Calculated properties

Ba3Rh4Sn16 (space group I4/mmm) | r²SCAN | cell volume per atom: 27.3 A^3/atom
HfZrNiS₄ (space group Cm), -1% (001) biaxial strain | GGA-PBEsol | cell volume per atom: 18.1 A^3/atom
chalcostibite CuSbS₂ | r2SCAN+rVV10 | cell volume per atom: 20.5 A^3/atom; vs lab value: volume = 20.70 Å³/atom (diffraction)
Ga2Al2Te5S (space group Cm) | LDA (remark: doubtful: this method may have relaxed the cell to another structure than the given one) | cell volume per atom: 26.7 A^3/atom
Cs₂UO₂Se₂ (space group C2/m) | r2SCAN+rVV10 | cell volume per atom: 29.1 A^3/atom
GaAsO₄ (space group Cmmm) | LDA | cell volume per atom: 9.4 A^3/atom; vs lab value: GaAsO4 (P3121): volume = 13.63 Å³/atom (293 K, diffraction)
TiTa2W8 (space group C2/m) | HSE | cell volume per atom: 16.1 A^3/atom
Ni₂SiGe (space group Fm3̄m), pressure: 12 GPa | r²SCAN | cell volume per atom: 11.1 A^3/atom